Co2S (Cmcm), at 4 GPa
functional: r²SCAN+D3(BJ)
maximum first-shell bond length around sulfur: 2.150 Å
relative change in volume ΔV/V<sub>0</sub>: -5.257 %

MoBaO<sub>4</sub> (No. 63)
functional: GGA-PBEsol
bulk modulus B<sub>0</sub>: 40 GPa
observed: MoBaO4 (scheelite, I41/a): bulk modulus = 56 GPa (high-pressure synchrotron powder X-ray diffraction)

PtP<sub>2</sub>O<sub>7</sub> (No. 14), holes
functional: r²SCAN + spin-orbit coupling
thermopower S with 1e+18 carriers/cm³ at 600 K: 717 μV/K
thermopower S with 1e+19 carriers/cm³ at 600 K: 518 μV/K
thermopower S with 1e+20 carriers/cm³ at 600 K: 321 μV/K
thermopower S with 1e+21 carriers/cm³ at 600 K: 126 μV/K

Si(110) covered by PdGe
functional: r²SCAN
areal energy density of the interface: 0.511 J m-2

In<sub>6</sub>Ca<sub>2</sub>BaO<sub>12</sub> (No. 174)
functional: r²SCAN
Ba 5p orbital occupancy per atom: 5.9
band center ε_5p − E<sub>VBM</sub> of occupied Ba states: -10.96 eV
In 5s orbital occupancy per atom: 0.6
band center ε_5s − E<sub>VBM</sub> of occupied In states: -4.32 eV
In 5p orbital occupancy per atom: 0.8
band center ε_5p − E<sub>VBM</sub> of occupied In states: -2.53 eV

YGaF6 (Fm-3m), holes
functional: HSE06 + spin-orbit coupling
thermopower S with 1e+18 carriers/cm³ at 900 K: 905 μV/K
thermopower S with 1e+19 carriers/cm³ at 900 K: 707 μV/K
thermopower S with 1e+20 carriers/cm³ at 900 K: 508 μV/K
thermopower S with 1e+21 carriers/cm³ at 900 K: 310 μV/K

Sr3GeN2 (P4/mbm), (102) surface
functional: r²SCAN
γ<sub>surf</sub>: 0.8 J m-2

V2MnCo3Ga2 (Pn-3m)
functional: r²SCAN
V 3d PDOS at E<sub>F</sub> (states/eV/V atom): 0.47
Mn 3d PDOS at E<sub>F</sub> (states/eV/Mn atom): 0.47
Co 3d PDOS at E<sub>F</sub> (states/eV/Co atom): 0.18
Ga 4s PDOS at E<sub>F</sub> (states/eV/Ga atom): 0.004
Ga 4p PDOS at E<sub>F</sub> (states/eV/Ga atom): 0.059

orthorhombic perovskite ZrSrO<sub>3</sub> (No. 62)
functional: r²SCAN with HSE06 band edges
n-type pinning energy below the conduction band minimum: -0.36 eV

orthorhombic Cr<sub>3</sub>C<sub>2</sub>(001) grown on monoclinic Ni<sub>3</sub>Sn<sub>4</sub>(100)
functional: r²SCAN+rVV10
shortest film–substrate distance: 2.00 Å

Mn<sub>4</sub>CrC<sub>3</sub> (No. 63), double counting: fixed, bands: pbesol, kelvin: 600
functional: PBEsol+DMFT at 600 K with a fixed double counting, paramagnetic
DMFT bandgap E<sub>g</sub> in the PM phase: 0.0 eV
largest long-lived local moment along one axis in paramagnetic DMFT: 2.33 μ_B
largest DMFT instantaneous on-site magnetic moment (z component): 2.87 μ_B

InK<sub>3</sub>O<sub>3</sub> (No. 2)
functional: r²SCAN
effective electron mass along a direction 21° from [010]: 0.44 m0
effective mass of electrons at an angle of 12° to [101]: 0.47 m0
effective mass of electrons at an angle of 15° to [11−1]: 0.54 m0